First-principles data

Q: What does r²SCAN+rVV10 shifted to the HSE06 gap give for Rb2NaAlAs2 (Ibam)?
A: The n_a(589 nm) is 2.91, the refractive index along the b axis at 589 nm is 2.82 and the refractive index at 589 nm for light polarized along c is 3.02.

Task: estimate the HSE06 hybrid DFT result for SnCdCs2TeSe3 (Cm) (remark: doubtful).
Answer: average electron effective mass 0.28 m_0

Task: estimate the r2SCAN meta-GGA result for SrCaZr2O6 (Cmmm) (remark: has imaginary modes).
Answer: ε_inf 4.26, refractive index 2.06, double refraction 0.024, optical reflectivity at photon energies below E_g 0.121, electronic dipole polarizability 16.9 Å³ per formula unit and frequency of the highest polar LO mode 768 cm⁻¹

Task: estimate the r²SCAN+rVV10 result for ScUCl6 (scandium uranium chloride) (C2/m).
Answer: U-site μ_spin magnitude (incl. SOC) 2.53 μ_B

Task: estimate the diffusion Monte Carlo on cohesion (with LDA's fixed nodes) result for Te2Br (C2/m).
Answer: atomisation energy per atom calculated with diffusion QMC 2.10 eV per atom

Task: estimate the r²SCAN+rVV10 result for C13H13ClFNO6 (P21).
Answer: Cl quadrupolar coupling magnitude 68.9 MHz, highest nuclear quadrupole resonance frequency of chlorine 34.5 MHz, main component V_zz of the EFG tensor at F 29.3 ×10²¹ V/m² and fluorine electric field gradient (EFG) asymmetry parameter 0.01

Task: estimate the r²SCAN with spin–orbit coupling result for n-type carriers in Ga2GeS (I-42d).
Answer: thermopower at 900 K for a doping level of 1e+18 cm⁻³ -409 μV/K, thermopower at 900 K for a doping level of 1e+19 cm⁻³ -249 μV/K and thermopower at 900 K for a doping level of 1e+20 cm⁻³ -183 μV/K

Q: What does r2SCAN meta-GGA give for La4Cu6MnS10 (lanthanum copper manganese sulfide) (P-1)?
A: The occupied Mn 3d band centre relative to the VBM is -3.14 eV, the n(S 3p) per atom summed over filled states is 4.8 and the occupied S 3p band centre relative to the VBM is -3.45 eV.

Q: What does r2SCAN meta-GGA give for Sr2NiPtIn4 (Amm2)?
A: The K_0 is 55 GPa.

Task: estimate the r2SCAN meta-GGA result for Pt7CuGe2 (I4/mmm).
Answer: n(Ge 4p) per atom summed over filled states 2.8 and band center ε_4p − E_F of occupied Ge states -5.12 eV

Task: estimate the DFT-LDA result for CB4Cl6O (R3m) (external pressure of 4.5 GPa).
Answer: volume 16.2 A^3/atom
Measurements on CB4Cl6O (R3m) at ambient pressure find a volume of 22.69 Å³/atom (292 K, diffraction).

Q: What does HSE06 hybrid DFT give for a disordered solid solution of PbHf0.75Zr0.25O3 (Pbam)?
A: The energy gap to the conduction band edge at the zone-boundary point k = (0.5, 0, 0) is 4.06 eV.